DFT results

Li in #139
functional: PET-OMat-S (machine-learned potential)
remark: doubtful
B<sub>0</sub>: 16 GPa
lab value: Li (Im-3m): bulk modulus = 11.9 GPa (298 K, from elastic constants measured by EBSD-coupled nanoindentation)

ZrTi3Se6 in R-3
functional: DFT-r2SCAN
B<sub>0</sub>: 57 GPa

tetragonal spinel Zn<sub>2</sub>GeO<sub>4</sub>
functional: DFT-r2SCAN
B<sub>0</sub>: 187 GPa
lab value: Zn2GeO4 (R-3): bulk modulus = 117.8 GPa (powder, 295 K, synchrotron X-ray diffraction in a diamond anvil cell)

Ba<sub>3</sub>SrCa<sub>2</sub>O<sub>6</sub> in #189
functional: rigid-ion Morse (force field)
B<sub>0</sub>: 71 GPa

VAgAl<sub>2</sub> in #123
functional: PET-OMAD-S (machine-learned potential)
B<sub>0</sub>: 127 GPa

La<sub>4</sub>SnO<sub>8</sub> in #12
functional: r2SCAN+U+rVV10
B<sub>0</sub>: 121 GPa

Ga4Al2As5P in C222
functional: DFT-PBEsol
B<sub>0</sub>: 73 GPa

Cs<sub>2</sub>NdP<sub>5</sub>O<sub>15</sub> in #9
functional: DFT-r2SCAN
B<sub>0</sub>: 60 GPa

SrMg<sub>3</sub>Si<sub>2</sub> in #12
functional: DFT-r2SCAN
B<sub>0</sub>: 51 GPa

Tb(CN<sub>2</sub>)F in #63
functional: DFT-r2SCAN
B<sub>0</sub>: 92 GPa

WSi<sub>2</sub>N<sub>4</sub> in #160
functional: DFT-r2SCAN
B<sub>0</sub>: 106 GPa

BaZnClF<sub>3</sub> in #36
functional: DFT-r2SCAN
B<sub>0</sub>: 55 GPa